DFT results

## Pb3Sb4O13 in R3m
r2SCAN results
formation energy: -1.52 eV/atom

## GaAlN2 in R-3m
PET-OMAD-S (machine-learned potential) results
elastic constant C44: 129.0 GPa
Poisson's ratio (Hill average): 0.239
longitudinal speed of sound in a polycrystal: 8.924 km/s
transverse speed of sound in a polycrystal: 5.227 km/s
elastic Debye temperature: 834.1 K

## wurtzite ZnSe in P6_3mc
PBE results
volume: 23.6 Å³/atom
measured: volume = 22.39 Å³/atom (diffraction)

## CuNpF6 in I4/m
r2SCAN results
largest atomic moment: 2.55 μB
magnetisation: 0.08 T
lead of parallel spins over the best other order: -2 meV per magnetic atom

## orthorhombic CuTe
PBEsol with the coupling to phonons results
Sommerfeld coefficient γ: 2.57 mJ/(mol K²)

## rock-salt BaSe in Fm-3m, under 1 GPa pressure
PW91 results
volume: 35.7 Å³/atom
measured: BaSe (Fm-3m) at ambient pressure: volume = 35.94 Å³/atom (diffraction)

## Na2O2 in P6/m
r2SCAN+rVV10 results
net magnetic moment: 0.00 μB/atom

## 3C-GaP, (001) in-plane biaxial strain of -0.75%
PBEsol results
remark: without LO-TO splitting
highest zone-center phonon frequency: 361 cm-1
measured: unstrained GaP (zincblende, F-43m): highest zone-centre phonon = 365 cm⁻¹ (quoted experimental phonon frequency)

## Mo4SiP in P4/mcc
r2SCAN results
density: 8.66 g/cm³
energy above competing phases: 128 meV/atom
cohesive energy: 5.42 eV/atom
states at Fermi level: 0.68 per eV per atom

## (11-20)-oriented In2GaAlP4 surface in P3m1, film 10.1 angstroms in thickness
LDA results
theoretical smallest direct gap: 1.444 eV

## In2AlNAs2 in I-4m2
PBEsol results
remark: without LO-TO splitting
highest zone-center phonon frequency: 419 cm-1

## SrAu2 in P6/mmm
PBE results
formation energy: -0.74 eV/atom

## SrPbS2 in P4/mmm
HSE06 results
theoretical least direct gap: 1.29 eV

## Ba4Ti3O10 in Fmm2
r2SCAN results
hydrostatic piezoelectric coefficient: 25.7 pC/N
least principal strain coefficient in a field along the polar axis: -11.7 pC/N
largest piezoelectric shear coefficient: 151.0 pC/N
largest coupling of a shear thickness vibration: 59.0 %

## WVC2 in P-6m2
PBEsol results
formation energy: -0.20 eV/atom

## KF in Fm-3m, under 15 GPa pressure
PBEsol results
theoretical band gap: 7.55 eV
measured: KF (rocksalt, Fm-3m) at ambient pressure: band gap = 10.9 eV (80 K, direct, Γ15(3/2)-Γ1 interband threshold, optical absorption)

## YCuTe2 in P3m1
HSE06 results
theoretical least direct gap: 2.10 eV

## ThCr2Si2-type LaPd2As2
r2SCAN results
formation energy: -0.98 eV/atom

## Li2BaSb2 in I4/mmm
HSE06 results
theoretical least direct gap: 0.83 eV

## Y2RuPd3Si4 in P-4m2
r2SCAN results
shear modulus: 78.2 GPa
Young's modulus: 200 GPa

## omega-phase Ti
GFN1-xTB (tight binding) results
lowest optical phonon at the zone centre (negative if imaginary): -48.71 cm⁻¹

## F|Si2Ge2|H at −1.7% strain with 15×10¹² electrons per cm²
LDA (rigid bands) results
Stark shift of the gap: -112 meV

## O3-LiCrO2
r2SCAN+U results
lead of parallel spins with both orders on one structure: -58.6 meV per magnetic atom
change of the lead of parallel spins for each 1% more volume: 3.68 meV per magnetic atom
excess volume of parallel spins over the opposed order: 1.20 %
size of the moments with parallel spins over that in the opposed order: 1.02
share of the antiparallel order's lead that 1% more volume takes away: 6.3 %
lead of the antiparallel order, with both orders on one structure: 59 meV per magnetic atom

## Ba2HfS4 in I4/mmm
r2SCAN results
volume: 27.6 Å³/atom